DFT results

O$_{2}$SeSr$_{2}$TeZn$_{2}$ (#156)
functional: r²SCAN
high-frequency dielectric constant: 5.16
ε$_{ion}$: 5.63
refractive index n: 2.27
birefringence magnitude: 0.277
below-bandgap Fresnel reflectance: 0.151
electronic polarizability volume: 24.4 Å³ per formula unit

lanthanum platinum antimonide LaPtSb (#216)
functional: r2SCAN+rVV10
C11: 168 GPa
C12: 59.7 GPa
C44: 20.0 GPa

C$_{3}$MnN$_{3}$Na (#148)
functional: r²SCAN
E$_{form}$: -0.1 eV per atom

potassium zinc beryllium fluoride KZnBe$_{3}$F$_{9}$ (#188)
functional: r²SCAN
strongest infrared line wavenumber: 756 cm^-1
intensity of the strongest infrared line: 1994 km/mol
total infrared absorption intensity: 5137 km/mol
ω$_{LO}$,max: 986 cm^-1

sodium aluminum selenide NaAlSe$_{2}$ (#122)
functional: LDA
V/N: 25 Å3/atom
experiment: NaAlSe2 (C2/c): volume = 24.88 Å³/atom (diffraction)

Cu3Sb2 (Ibam)
functional: r²SCAN
Bader partial charge averaged over Cu sites: -0.02 e
Bader partial charge averaged over Sb sites: 0.03 e

CdGeAs2 (Ama2)
functional: MACE-MPA-0 (machine-learned potential)
remark: without LO-TO splitting
highest phonon wavenumber at q = 0 (without LO–TO splitting): 254 cm^-1
experiment: CdGeAs2 (I-42d): highest zone-centre phonon = 273.7 cm⁻¹ (room-temperature micro-Raman)

magnesium tin telluride Mg$_{2}$Sn$_{5}$Te$_{8}$ (#164)
functional: r²SCAN
V/N: 33 Å3/atom

YTi2TaO8 (C2/m)
functional: r²SCAN
main component V$_{zz}$ of the EFG tensor at Ta: 16.0 ×10²¹ V/m²
tantalum electric field gradient (EFG) asymmetry parameter: 0.11
absolute value of eQV_zz/h at the tantalum nucleus: 1226 MHz
max. NQR freq. (Ta): 262 MHz

chromium iridium oxide CrIrO$_{4}$ (#13)
functional: r2SCAN+U
Cr–O nearest-neighbor distance: 1.93 Å
Ir–O nearest-neighbor distance: 1.95 Å

molybdenite (MoS$_{2}$) (#194), Fe$_{\mathrm{i}}$ defect
functional: HSE06
0–0 transition energy for electron capture starting from charge state +2: 0.98 eV
lattice relaxation energy for electron capture by the +2 charge state: 0.09 eV
peak emission energy E$_{em}$ for electron capture at charge +2 (if radiative): 0.88 eV
emission FWHM at 300 K for electron capture in charge state +2: 0.17 eV

ordered Ge$_{0.125}$Si$_{0.875}$(311) surface (#215)
functional: r²SCAN
γ$_{surf}$: 1.4 J m-2